Zr2Ag intermetallic (I4/mmm, tetragonal), +1.5% biaxial strain in the (001) plane, other dimensions held by LDA (VWN) → DOS near E_F (about ±0.2 eV) 0.617 states/eV per atom, average Fermi velocity 4.092 10⁵ m/s
TiCu intermetallic (P4/mmm, tetragonal), on the lattice of TiGa by DFT (LDA) → DOS near E_F (about ±0.2 eV) 1.310 states/eV per atom, average Fermi velocity 3.591 10⁵ m/s, maximum spin magnetic moment on a single atom 0.000 μB, directionally averaged bare plasma frequency 6.151 eV, Drude ħω_p (ab-plane component) 6.500 eV, Drude ħω_p (c-axis component) 5.385 eV
3R-CaSi2 (10-11), 16.1 Å film by DFT-r2SCAN → DOS near E_F (about ±0.2 eV) 0.321 states/eV per atom
face-centered cubic Pd, +2.25% shear strain between [110] and [001] by DFT (LDA) → DOS near E_F (about ±0.2 eV) 2.025 states/eV per atom, average Fermi velocity 3.049 10⁵ m/s, directionally averaged bare plasma frequency 7.729 eV, ρ_0λ averaged over transport directions 3.973 10⁻¹⁶ Ω m², elastic strain energy 1.831 meV per atom, shear stress σ_s 1.923 GPa [measured: unstrained Pd (Fm-3m): plasma energy 5.46 eV (Drude fit by eye to infrared optical constants)]
Ti2TaC3 (titanium tantalum carbide) (P-3m1, trigonal) by DFT-PBEsol → DOS near E_F (about ±0.2 eV) 0.256 states/eV per atom, directionally averaged bare plasma frequency 5.224 eV, Drude ħω_p (ab-plane component) 5.127 eV, Drude ħω_p (c-axis component) 5.413 eV, ρ_0λ averaged over transport directions 12.02 10⁻¹⁶ Ω m², product of resistivity and electron mean free path in the ab plane 12.50 10⁻¹⁶ Ω m²
δ-Al3Ni2, +1% uniaxial strain along [0001] by LDA (VWN) → DOS near E_F (about ±0.2 eV) 0.260 states/eV per atom
211 MAX phase AlCTi2, +1.5% biaxial strain in the (0001) plane by WC → DOS near E_F (about ±0.2 eV) 0.329 states/eV per atom
gray antimony (Sb), at 0.5 GPa by PBE+D3(BJ) (remark: doubtful) → DOS near E_F (about ±0.2 eV) 0.084 states/eV per atom
B2 AlRu (Pm-3m, cubic), +2.4% biaxial strain in the (001) plane by DFT-r2SCAN → DOS near E_F (about ±0.2 eV) 0.770 states/eV per atom, average Fermi velocity 5.664 10⁵ m/s, directionally averaged bare plasma frequency 7.842 eV, Drude ħω_p (ab-plane component) 7.793 eV, Drude ħω_p (c-axis component) 7.940 eV, ρ_0λ averaged over transport directions 5.745 10⁻¹⁶ Ω m²
ZrVC2 (zirconium vanadium carbide) (R3m, rhombohedral), on the lattice of ZrSiC2 by DFT-PBE → DOS near E_F (about ±0.2 eV) 0.592 states/eV per atom, average Fermi velocity 2.772 10⁵ m/s
PbTiSe3 (lead titanium selenide) (P4mm, tetragonal) by DFT-PBEsol → DOS near E_F (about ±0.2 eV) 0.138 states/eV per atom
LuNi2Ge2 (lutetium nickel germanide) (I4/mmm, tetragonal) by DFT-r2SCAN → DOS near E_F (about ±0.2 eV) 0.604 states/eV per atom
HfVWC2 (hafnium vanadium tungsten carbide) (R3m, rhombohedral) by DFT-PBEsol → DOS near E_F (about ±0.2 eV) 0.320 states/eV per atom, directionally averaged bare plasma frequency 4.181 eV, Drude ħω_p (ab-plane component) 4.169 eV, Drude ħω_p (c-axis component) 4.206 eV, ρ_0λ averaged over transport directions 15.47 10⁻¹⁶ Ω m², product of resistivity and electron mean free path in the ab plane 15.47 10⁻¹⁶ Ω m²
Ta3Au intermetallic (Pm-3n, cubic), on the lattice of Zr3Au by DFT-PBEsol → DOS near E_F (about ±0.2 eV) 1.543 states/eV per atom
YP (yttrium phosphide) (Fm-3m, cubic), on the lattice of LaP by DFT-PBEsol → DOS near E_F (about ±0.2 eV) 0.090 states/eV per atom
Pt (Fm-3m, cubic), +3% biaxial strain in the (001) plane by DFT-PBE → DOS near E_F (about ±0.2 eV) 1.842 states/eV per atom, average Fermi velocity 4.025 10⁵ m/s, directionally averaged bare plasma frequency 8.454 eV, Drude ħω_p (ab-plane component) 8.424 eV, Drude ħω_p (c-axis component) 8.512 eV, ρ_0λ averaged over transport directions 3.741 10⁻¹⁶ Ω m² [measured: unstrained Pt (Fm-3m): plasma energy 5.1 eV; unstrained Pt (fcc, Fm-3m): plasma energy 5.15 eV (optical)]
TaWTiRu intermetallic (F-43m, cubic) by DFT-r2SCAN → DOS near E_F (about ±0.2 eV) 0.532 states/eV per atom, average Fermi velocity 4.749 10⁵ m/s, Hill-averaged shear modulus G_H 78.17 GPa, VRH-averaged elastic modulus E 211.8 GPa, single-crystal elastic constant C11 377.7 GPa, single-crystal elastic constant C12 176.2 GPa
In2GaSe4, sheet, two layers, parallel, Se over Se by PBE+D3(BJ) → DOS near E_F (about ±0.2 eV) 0.441 states/eV per atom, adhesion energy between the two layers 0.183 J/m²
ordered Ti0.5Hf0.5C (P4/mmm, tetragonal) by revTPSS → DOS near E_F (about ±0.2 eV) 0.147 states/eV per atom
AuGa2 (Fm-3m), at 2.5 GPa by PBE+D3 → DOS near E_F (about ±0.2 eV) 0.296 states/eV per atom, average Fermi velocity 11.27 10⁵ m/s
MoReS4 (molybdenum rhenium sulfide) (Cm, monoclinic) by DFT-PBEsol → DOS near E_F (about ±0.2 eV) 0.432 states/eV per atom
LaAl4 intermetallic (I4/mmm, tetragonal) by DFT-r2SCAN → DOS near E_F (about ±0.2 eV) 0.484 states/eV per atom
Nb3Te4 (niobium telluride) (P6_3/m, hexagonal), (0001) slab, 7.2 Å film by DFT-PBEsol → DOS near E_F (about ±0.2 eV) 0.655 states/eV per atom
Be (P63/mmc), +1.2% uniaxial strain along [0001] by DFT-r2SCAN → DOS near E_F (about ±0.2 eV) 0.054 states/eV per atom, directionally averaged bare plasma frequency 5.686 eV, Drude ħω_p (ab-plane component) 6.101 eV, Drude ħω_p (c-axis component) 4.749 eV, ρ_0λ averaged over transport directions 20.41 10⁻¹⁶ Ω m², product of resistivity and electron mean free path in the ab plane 18.17 10⁻¹⁶ Ω m²